crystal	symmetry	case	theory	remark	result	lab value
monoclinic CeTl<sub>2</sub>S<sub>3</sub>	C2/m	-	r2SCAN+rVV10	-	shear modulus 17.0 GPa; Young's modulus (Y) 44.8 GPa; Poisson ratio 0.32; mass per unit volume 6.50 g cm⁻³; modulus of hydrostatic compression 40.3 GPa; universal anisotropy 1.5	-
tetragonal BeCd<sub>4</sub>Te<sub>5</sub>	I-4	free carriers (electrons)	HSE06 with spin–orbit coupling	-	maximum PF/τ at 300 K 1.4 ×10¹⁰ W/(m K² s); maximum PF/τ at 600 K 3.7 ×10¹⁰ W/(m K² s); maximum PF/τ at 900 K 7.1 ×10¹⁰ W/(m K² s)	-
chalcopyrite CaGeN<sub>2</sub>	-	-	DFT-r2SCAN	-	largest linear electro-optic coefficient 3.21 pm/V; largest EO figure of merit n³r 39.1 pm/V; highest n³r normalized by the relative permittivity in the field direction 2.16 pm/V	-
hexagonal Ga<sub>3</sub>PtCa<sub>3</sub>Ge<sub>2</sub>	P-62m	-	DFT-r2SCAN	-	free-carrier plasma frequency 3.40 eV; rms Fermi velocity ⟨v_F²⟩^(1/2) 5.99 ×10⁵ m/s; ρ·λ 27.1 ×10⁻¹⁶ Ω m²; min. plasma freq. 2.96 eV; max. plasma freq. 3.60 eV; resistivity–mean free path product along the best axis 25.0 ×10⁻¹⁶ Ω m²	-
tetragonal Sr<sub>4</sub>AsP<sub>2</sub>	I-42d	-	r2SCAN+rVV10	-	single-crystal elastic constant C11 87.5 GPa; single-crystal elastic constant C12 21.5 GPa; single-crystal elastic constant C13 20.7 GPa; single-crystal elastic constant C33 93.0 GPa; single-crystal elastic constant C44 19.3 GPa; single-crystal elastic constant C66 15.7 GPa	-
monoclinic CuY<sub>2</sub>Se<sub>4</sub>	P2<sub>1</sub>/m	-	DFT-r2SCAN	-	free-carrier plasma frequency 3.32 eV; rms Fermi velocity ⟨v_F²⟩^(1/2) 11.7 ×10⁵ m/s; ρ·λ 51.9 ×10⁻¹⁶ Ω m²; min. plasma freq. 0.15 eV; max. plasma freq. 5.75 eV; resistivity–mean free path product along the best axis 17.3 ×10⁻¹⁶ Ω m²	-
trigonal GaMnMoC	P-3m1	-	DFT-r2SCAN	-	magnetic moment per atom 0.60 Bohr magnetons per atom	-
tetragonal NbCu<sub>6</sub>O<sub>8</sub>	I422	neutral O-site vacancy	DFT-r2SCAN	-	M<sub>tot</sub>(with vacancy) − M<sub>tot</sub>(pristine) 0.42 μB	-
tetragonal ZnPd<sub>4</sub>Ti<sub>4</sub>	I4/mmm	(0 0 1) surface, film 5.7 angstroms in thickness	DFT-PBEsol	-	E<sub>surf</sub> 2.03 J m⁻²	-
cubic Fe<sub>3</sub>Se<sub>4</sub>	Fd-3m	5 GPa	DFT-r2SCAN	doubtful	volume 18.2 Å^3/atom	Fe3Se4 (C2/m) at ambient pressure: volume = 17.70 Å³/atom (diffraction)
tetragonal Cd<sub>4</sub>BeSe<sub>4</sub>S	I-4	-	DFT-PBEsol	-	electron effective mass 0.10 m_e	-
Cs2RbPaSe4	P2/m	-	r2SCAN+rVV10	-	compression modulus 26 GPa	-
orthorhombic Al<sub>3</sub>Mn<sub>2</sub>Ti<sub>3</sub>	Immm	-	DFT-r2SCAN	-	magnetic moment per atom 0.13 Bohr magnetons per atom	-
baddeleyite (ZrO<sub>2</sub>)	-	complex of O-site N and Zr-site Ti	DFT-r2SCAN	the host may rearrange around N_O(+3)	association energy for (N<sub>O</sub>-Ti<sub>Zr</sub>)<sup>3+</sup> formed from N<sub>O</sub><sup>3+</sup> + Ti<sub>Zr</sub><sup>0</sup> (positive if bound) 1.13 eV	-
orthorhombic ZnLaCsTe<sub>3</sub>	Cmcm	calculated at 300 K	r2SCAN+rVV10	-	median group velocity of heat-carrying phonons along the direction of highest thermal conductivity 1.2 km/s; median relaxation time τ of the heat carriers in the direction of maximum thermal conductivity 9.5 ps	-
Ir2Zn5	C2/c	-	DFT-r2SCAN	-	Im ε<sub>inter</sub> at ħω = 0.5 eV 48; Im ε<sub>inter</sub> at ħω = 0.75 eV 46; Im ε<sub>inter</sub> at ħω = 1 eV 36; Im ε<sub>inter</sub> at ħω = 1.25 eV 32; Im ε<sub>inter</sub> at ħω = 1.5 eV 26; Im ε<sub>inter</sub> at ħω = 2 eV 19	-
monoclinic Nb<sub>2</sub>CuO<sub>6</sub>	C2	-	DFT-r2SCAN	-	J<sub>s</sub> 0.12 T	-
amorphous Si36B35Al29 oxide	-	-	r2SCAN+rVV10	a learned potential made the glass	harmonic specific heat at 500 K 1.06 kJ/(kg K); harmonic specific heat at 600 K 1.13 kJ/(kg K)	-
Ti4SnC3	P63/mmc	-	DFT-r2SCAN	-	shear modulus 137 GPa; Young's modulus (Y) 331 GPa; Poisson ratio 0.20; mass per unit volume 5.76 g cm⁻³; modulus of hydrostatic compression 185 GPa; universal anisotropy 0.04	-
AgSbSiO5	Pnna	-	r2SCAN0	-	formation energy per atom -1.88 eV per atom	-
triclinic C<sub>38</sub>H<sub>34</sub>N<sub>6</sub>	P-1	-	r2SCAN+rVV10	-	energy above the hull (EAH) 170 meV/atom; cohesive energy of the solid 5.15 eV per atom; mass per unit volume 1.33 g cm⁻³	-
monoclinic C<sub>8</sub>H<sub>17</sub>B<sub>10</sub>NO	P2<sub>1</sub>	-	r2SCAN+rVV10	-	electron effective mass 9.50 m_e	-
rhombohedral CdBa<sub>2</sub>B<sub>6</sub>O<sub>12</sub>	R-3	-	DFT-r2SCAN	-	average Bader charge of Ba 1.69 e; average Bader charge of Cd 1.41 e; average Bader charge of B 2.41 e; average Bader charge of O -1.60 e	-
hexagonal Cs<sub>2</sub>O	P6<sub>3</sub>/mmc	-	HSE06+D3	-	calculated direct band gap 2.95 eV; calculated E<sub>g</sub>^SOC 2.33 eV; mass per unit volume 5.23 g cm⁻³; decomposition energy ΔE<sub>d</sub> (compound minus competing phases) 93 meV/atom	Cs2O (R-3m): smallest direct gap = 2.2 eV (powder, 4.2 K, optical absorption), band gap = 2.0 eV (n-type); Cs2O (hexagonal, R-3m): density = 4.65 g/cm³ (298 K)